Simulation summary

We ran r2SCAN0 on Cr2Sr3O8 (space group R-3m) and found that its μ_spin(Cr) is 0.78 μB. When L12 Pt3Cr is calculated with SCAN, the μ_spin(Cr) is 3.00 μB and the μ_spin(Pt) is 0.04 μB. Measurements on Pt3Cr (Pm-3m) find an ordered moment of 2.88 μB (for Cr, polarized neutron diffraction) and an ordered moment of 0.27 μB (Cu3Au type, for Pt, ordered state). When tetragonal Cr5Si3 is calculated with RPBE, the μ_spin(Cr) is 0.24 μB and the μ_spin(Si) is 0.00 μB. We ran r2SCAN-L on Cr2N (space group P-31m) and found that its μ_spin(Cr) is 1.57 μB.